We ran r2SCAN+D3(BJ) on monoclinic C6Br3I3 (C2/c) and found that its V/N is 25 Å3/atom.

We ran DFT (r2SCAN) on Ca2Pd3ZnGe4 (P-4m2) and found that its V/N is 19 Å3/atom.

When rhombohedral Pt2V3Nb3 (R32) is calculated with DFT (r2SCAN), the V/N is 16 Å3/atom.

We ran DFT (r2SCAN) on monoclinic Ga4InAg8 (C2/m) and found that its V/N is 17 Å3/atom.

When monoclinic Y2B5 (P21/c) is calculated with DFT (r2SCAN), the V/N is 12 Å3/atom.

When zinc blende aluminum nitride is calculated with r2SCAN+D4, the V/N is 10 Å3/atom. In experiments on AlN (P63mc), the volume is 10.43 Å³/atom (diffraction).

When rhombohedral Fe2Mn3 (R-3m) is calculated with DFT (r2SCAN), the V/N is 14 Å3/atom.

We ran DFT (r2SCAN) on tetragonal InPdZrSc (P4mm) and found that its V/N is 20 Å3/atom.